{"compound": "GeMnO3", "space_group": "Pmma", "method": "HSE06", "calculated least direct gap [eV]": 2.78}
{"compound": "Ba3Br2Fe2O5", "space_group": "I2_13", "method": "HSE06", "calculated least direct gap [eV]": 4.48}
{"compound": "PmBr2F", "space_group": "R3m", "method": "r2SCAN+rVV10", "remark": "4f levels left out", "calculated least direct gap [eV]": 4.23}
{"compound": "C24H42As2Br2Pd", "space_group": "P-1", "method": "HSE06", "calculated least direct gap [eV]": 3.36, "calculated band gap with spin-orbit coupling [eV]": 3.21}
{"compound": "Ag3As7Sn", "space_group": "P2_1/m", "method": "HSE06", "calculated least direct gap [eV]": 0.68}
{"compound": "Rb3Ge2I7", "space_group": "I4/mmm", "method": "r2SCAN+rVV10", "calculated least direct gap [eV]": 0.88, "calculated band gap with spin-orbit coupling [eV]": 0.75}
{"compound": "Cr3InTe3", "space_group": "P6_3/m", "method": "r²SCAN", "calculated least direct gap [eV]": 0.56, "calculated band gap with spin-orbit coupling [eV]": 0.37}
{"compound": "O24P6TiW3", "space_group": "P1", "method": "HSE06", "calculated least direct gap [eV]": 1.26}
{"compound": "La2NiGaO6", "space_group": "P21/c", "method": "r2SCAN+U", "calculated least direct gap [eV]": 0.80}
{"compound": "O4Pu2Sr", "space_group": "Pnma", "method": "HSE06", "calculated least direct gap [eV]": 1.91, "calculated band gap with spin-orbit coupling [eV]": 1.77}
{"compound": "Ba4Ce2In2O11", "space_group": "Pm", "method": "HSE06", "calculated least direct gap [eV]": 3.76}
{"compound": "PdSe1−xSx (x = 0.25)", "space_group": "P4_2/m", "system": "random alloy", "method": "HSE06", "calculated least direct gap [eV]": 0.80}
{"compound": "Cs5RbZnFeO5", "space_group": "Cm", "method": "HSE06", "calculated least direct gap [eV]": 2.64}
{"compound": "CaCuO4Pt", "space_group": "C2/c", "method": "HSE06", "calculated least direct gap [eV]": 3.07, "calculated band gap with spin-orbit coupling [eV]": 2.80}
{"compound": "BaF4Mg", "space_group": "Cmc2_1", "method": "GW (G0W0@r2SCAN)", "calculated least direct gap [eV]": 11.59, "quasiparticle weight at valence top": 0.81, "quasiparticle weight at conduction bottom": 0.89, "calculated band gap with spin-orbit coupling [eV]": 11.55, "calculated least direct gap with spin-orbit coupling [eV]": 11.55, "measured": "optical gap = 9.5 eV (absorption onset from transmission and excitation spectra)"}
{"compound": "MoTe2", "space_group": "P-6m2", "method": "HSE06", "calculated least direct gap [eV]": 1.43, "calculated band gap with spin-orbit coupling [eV]": 1.17, "calculated least direct gap with spin-orbit coupling [eV]": 1.25, "measured": "MoTe2 (2H, P63/mmc): band gap = 1.0 eV (indirect, bulk); MoTe2 (P63/mmc): smallest direct gap = 1.06 eV (spectroscopic ellipsometry)"}
{"compound": "C14H10Au2CuN6", "space_group": "P2_1/c", "method": "r2SCAN+rVV10", "calculated least direct gap [eV]": 2.01, "calculated band gap with spin-orbit coupling [eV]": 1.99}
{"compound": "SrCo2(HAsO4)(AsO4)(OH)·H2O", "space_group": "P2_1/c", "method": "r2SCAN+U", "calculated least direct gap [eV]": 3.31}
{"compound": "Li2S4SiZn", "space_group": "I-4", "method": "r²SCAN", "calculated least direct gap [eV]": 3.93}
{"compound": "Cl9TeW", "space_group": "P-1", "method": "HSE06", "calculated least direct gap [eV]": 1.22}
{"compound": "Sr2NiSbO6", "space_group": "I4/m", "method": "HSE06", "calculated least direct gap [eV]": 1.98, "calculated band gap with spin-orbit coupling [eV]": 1.29}
{"compound": "Al2NiSe4", "space_group": "R-3m", "method": "HSE06", "calculated least direct gap [eV]": 2.16}
{"compound": "CuNpSe3Tl", "space_group": "Cmcm", "method": "HSE06", "calculated least direct gap [eV]": 1.60}
{"compound": "F8KReTl2", "space_group": "P2/m", "method": "HSE06", "calculated least direct gap [eV]": 1.64}